Computed values

Crystal	Space group	System	Method	Remark	Result	experimental value
Ag₂ZnCl₄	Fmm2	-	DFT (PBEsol)	-	V/N 26.3 A^3/atom	-
cuprite red copper oxide	-	Zn_Cu	hybrid DFT (HSE06)	-	(+/0) level relative to the valence band maximum 1.35 eV; (+/0) level's depth below the conduction band minimum 0.68 eV; (0/-) level relative to the valence band maximum 1.95 eV; (0/-) level's depth below the conduction band minimum 0.08 eV	-
MoCrMn₄	F4̄3m	-	DFT (r2SCAN)	-	modulus of rigidity 79.6 GPa; elastic modulus 184 GPa; Poisson's ratio ν 0.16; mass density 7.38 g/cc; K 89.5 GPa; elastic anisotropy index Aᵁ 0.02	-
YSc4SbAs4	I4/m	-	DFT (r2SCAN)	-	ΔH_f -1.49 eV per atom	-
NaAc₄Co₃O₁₂	Im3̄	-	r2SCAN+U	-	electronic DOS at the Fermi energy 0.088 per eV per atom	-
SrCoP	P4/nmm	-	r2SCAN+rVV10	-	modulus of rigidity 30.1 GPa; elastic modulus 73.2 GPa; Poisson's ratio ν 0.22; mass density 4.54 g/cc; K 40.0 GPa; elastic anisotropy index Aᵁ 2.4	-
SrCa₃Sn₂	Pmc2₁	electrons as charge carriers	r2SCAN with spin–orbit coupling	The undoped crystal's own electrons and holes change the coefficient by 10 μV/K or more up to 10¹⁸ per cm³ at 600 K and up to 10¹⁹ at 900 K, and the second set's often at heavier doping and lower temperature too. Those values hang on the gap, and on giving electrons and holes the same relaxation time. r2SCAN usually makes a gap too narrow. HSE06 gives these bands a gap of 0.57 eV	maximum PF/τ at 300 K 8.4 ×10¹⁰ W/(m K² s); maximum PF/τ at 600 K 26 ×10¹⁰ W/(m K² s); maximum PF/τ at 900 K 44 ×10¹⁰ W/(m K² s)	-
Sn2H2Cl4	P21/c	-	hybrid DFT (HSE06)	doubtful: it includes the strain energy of another functional's geometry	ΔH_f -0.56 eV per atom	-
CaMn2Bi2	P-3m1	-	r2SCAN+rVV10	-	maximum sphere-projected spin moment 4.31 μB	ordered moment 3.85 μB (trigonal CaAl2Si2-type, for Mn, neutron diffraction)
Mn₃PtPd₂	P4/mmm	-	OFR2	not the ground state	D(E) averaged from about 0.2 eV below to about 0.2 eV above E_F 0.336 states/eV per atom; spin polarization near E_F -25.79 %; largest on-site spin moment 3.993 μB	-
Ti₂MoMn₃	-	thin film exposing the (110) face, t ≈ 8 Å, outermost Mn atoms replaced with Co	DFT (PBEsol)	-	D(E) averaged from about 0.2 eV below to about 0.2 eV above E_F 0.753 states/eV per atom	-
Sc₅Se₄	I4/m	-	DFT (r2SCAN)	-	average Bader volume of Sc 13.5 Å3; average Bader volume of Se 34.7 Å3	-
VMnSb	F4̄3m	-	DFT (r2SCAN)	-	modulus of the V atomic spin moment with SO coupling 2.19 μB; modulus of the Mn atomic spin moment with SO coupling 3.28 μB; net spin magnetisation including spin-orbit coupling 0.91 μB per formula unit	-
chalcopyrite silver selenogallate (1 0 1)	I4̄2d	terminated by Se over Ga, from the bulk band edges	hybrid DFT (HSE06)	-	E_vac − E_CBM 4.68 eV	-
Sr₃Si₂B₆O₁₆	P1̄	holes	HSE06 with spin–orbit coupling	The holes are so heavy that they may hop rather than move in bands, which the calculation assumes	thermopower at 300 K for a doping level of 1e+18 cm⁻³ 754 uV/K; thermopower at 300 K for a doping level of 1e+19 cm⁻³ 555 uV/K; thermopower at 300 K for a doping level of 1e+20 cm⁻³ 358 uV/K; thermopower at 300 K for a doping level of 1e+21 cm⁻³ 167 uV/K	-
Y₂GaAlC	P4/mmm	-	PET-OMat-S (machine-learned potential)	-	lowest q = 0 optical phonon frequency ν_opt (minus sign if imaginary) -29.79 cm^-1	-